{"compound": "Sr3Fe2O5Br2", "space_group": "I4/mmm", "system": "double counting: following, kelvin: 600", "method": "PBEsol+DMFT at 600 K", "magnetic ions' share of the states at the poorer edge of that gap [%]": 45}
{"compound": "BiCuSe2", "space_group": "R-3m", "method": "r²SCAN, of the electrons alone", "refractive index": 5.213, "birefringence": 0.183}
{"compound": "RbAgBr4", "space_group": "P21/c", "method": "HSE06", "calculated least direct gap [eV]": 1.62}
{"compound": "2H-elemental silicon", "system": "under biaxial strain of -1.5% in the (10-10) plane", "observed": "unstrained Si (Fd-3m): volume = 20.02 Å³/atom (300 K, diffraction)", "method": "PBEsol", "volume [Å³ per atom]": 19.6}
{"compound": "AgP2", "space_group": "P21/c", "method": "the Wannier-Mott model (on r²SCAN's masses and permittivity)", "radius of the exciton by the Wannier-Mott model [Å]": 19.7, "binding energy of the exciton by the Wannier-Mott model [eV]": 0.031}
{"compound": "alpha-dilithium oxide", "system": "+2% biaxial strain in (001), no Poisson relaxation", "method": "LDA", "electron effective mass [electron masses]": 0.51}
{"compound": "germanium(II) iodide", "space_group": "P63/mmc", "observed": "GeI2 (P-3m1): band gap = 2.59 eV (optical measurement)", "method": "r²SCAN+D4", "calculated band gap [eV]": 1.72}
{"compound": "HgVO3", "space_group": "P-1", "method": "r²SCAN+rVV10", "lowest optical vibration at Γ [cm⁻¹]": 46, "highest vibration at Γ, with the longitudinal shift [cm⁻¹]": 1019}
{"compound": "NaSrBrCl2", "space_group": "P63mc", "method": "PBEsol", "density [g/cm³]": 2.88}
{"compound": "Sn8P7S(111) slab", "space_group": "Fm-3m", "method": "r2SCAN", "surface energy [J/m²]": 0.49}
{"compound": "Ti2O3", "space_group": "Immm", "system": "double counting: fixed, kelvin: 600", "observed": "Ti2O3 (R-3c): band gap = 0.1 eV", "method": "PBEsol+DMFT at 600 K with a fixed double counting, paramagnetic", "paramagnet's gap by DMFT [eV]": 0.0, "mass enhancement by DMFT": 1.4, "electronic heat capacity coefficient γ by DMFT, per formula unit [mJ/(mol K²)]": 8.6, "paramagnet's largest lasting local moment along one axis by DMFT [μB]": 0.2, "largest instantaneous local moment along one axis by DMFT [μB]": 1.36}
{"compound": "YGaN2", "space_group": "P-4m2", "system": "+1.5% biaxial strain in the (110) plane", "method": "PBEsol", "bulk modulus [GPa]": 133}
{"compound": "Ta3Ag", "space_group": "Pm-3m", "method": "PBE+SOC", "formation energy [eV per atom]": 0.28}
{"compound": "antiperovskite rubidium auride oxide", "method": "HSE06", "calculated least direct gap [eV]": 1.12}
{"compound": "NbV2O6", "space_group": "P-31m", "method": "r2SCAN", "formation energy [eV per atom]": -2.74}
{"compound": "LiGe2N3", "space_group": "Cmc21", "method": "r2SCAN", "hole mass in the heaviest direction [mₑ]": 6.05, "holes' distance to the next band at their edge [eV]": 0.06, "electrons' least distance to the next band, among the states near their edge [eV]": 1.86, "holes' least distance to the next band, among the states near their edge [eV]": 0.00, "distance from the electrons' edge to the other spin's [eV]": 0.00, "distance from the holes' edge to the other spin's [eV]": 0.00}